Calculated properties

Task: estimate the r2SCAN meta-GGA result for alpha-Y2Si2O7 [P-1].
Answer: percentage of the positive CTE contribution offset by negative-Grüneisen modes at room temperature (r2SCAN) 0.00 % and r2SCAN full-QHA average linear CTE at room temperature 5.8 ppm/°C
When Y2Si2O7 (C2/m) is measured, the linear thermal expansion coefficient is 4.73 10⁻⁶/K (powder, 298.15 to 1773.15 K, high-temperature X-ray diffraction).

Task: estimate the r2SCAN meta-GGA result for rhombohedral calcium mercury oxide CaHgO2 [R-3m].
Answer: percentage of the positive CTE contribution offset by negative-Grüneisen modes at room temperature (r2SCAN) 4 % and r2SCAN full-QHA average linear CTE at room temperature 9.3 ppm/°C

Q: What does r2SCAN meta-GGA give for Sc2IrO6 [P42/mnm]?
A: The percentage of the positive CTE contribution offset by negative-Grüneisen modes at room temperature (r2SCAN) is 15 % and the r2SCAN full-QHA average linear CTE at room temperature is 4.4 ppm/°C.